{"formula": "Y₂NiAuAl₄", "sg": "Amm2", "xc": "DFT (r2SCAN)", "mean atomic volume [A^3/atom]": 19}
{"formula": "CdSbS₂Br", "sg": "C2/m", "xc": "DFT-PBEsol", "mean atomic volume [A^3/atom]": 24, "measured": "volume = 24.56 Å³/atom (293 K, diffraction)"}
{"formula": "Ag₂AuCu₂", "sg": "Cm", "xc": "DFT (r2SCAN)", "mean atomic volume [A^3/atom]": 15}
{"formula": "wurtzite MgSe", "case": "-3% biaxial strain in the (10-10) plane", "xc": "BLYP", "mean atomic volume [A^3/atom]": 27}
{"formula": "C4H12Al2B12Cl12", "sg": "P21/c", "case": "at 3 GPa", "xc": "rVV10", "mean atomic volume [A^3/atom]": 13, "measured": "C4H12Al2B12Cl12 (P21/c) at ambient pressure: volume = 15.47 Å³/atom (100 K, diffraction)"}
{"formula": "Bi2Si3O9", "sg": "P63/m", "case": "at 8 GPa", "xc": "DFT-PBEsol", "mean atomic volume [A^3/atom]": 12}
{"formula": "ScGaO₃", "sg": "C2/m", "case": "no spin", "xc": "DFT (r2SCAN)", "mean atomic volume [A^3/atom]": 12}
{"formula": "AgMn₂GaTe₄", "sg": "I4̄2m", "xc": "hybrid DFT (HSE06)", "mean atomic volume [A^3/atom]": 32}
{"formula": "Si₇P₈", "sg": "C2/m", "xc": "hybrid DFT (HSE06)", "mean atomic volume [A^3/atom]": 26}
{"formula": "W₂MoSiC₄", "sg": "P3m1", "xc": "r2SCAN-L", "mean atomic volume [A^3/atom]": 12}
{"formula": "Ge2Sn2S5Se3", "sg": "P3m1", "case": "at 2 GPa", "xc": "rev-vdW-DF2", "mean atomic volume [A^3/atom]": 21}
{"formula": "beta-Li₃PO₄", "case": "-3% uniaxial strain along [100]", "xc": "DFT-PBEsol", "mean atomic volume [A^3/atom]": 10, "measured": "unstrained Li3PO4 (Pmn21): volume = 9.72 Å³/atom (diffraction)"}
{"formula": "Ge₂SeTe", "sg": "R3m", "case": "R3m order with 55% unlike pairs", "xc": "r2SCAN+rVV10", "mean atomic volume [A^3/atom]": 27}
{"formula": "Ba₂(OH)₂IBr", "sg": "P3m1", "xc": "DFT (r2SCAN)", "mean atomic volume [A^3/atom]": 25}
{"formula": "AlTlBiAsTe₄", "sg": "P2/m", "xc": "PET-OMat-S (machine-learned potential)", "mean atomic volume [A^3/atom]": 31}
{"formula": "TiAl₄", "sg": "I4/m", "xc": "MACE-MPA-0 (machine-learned potential)", "mean atomic volume [A^3/atom]": 16}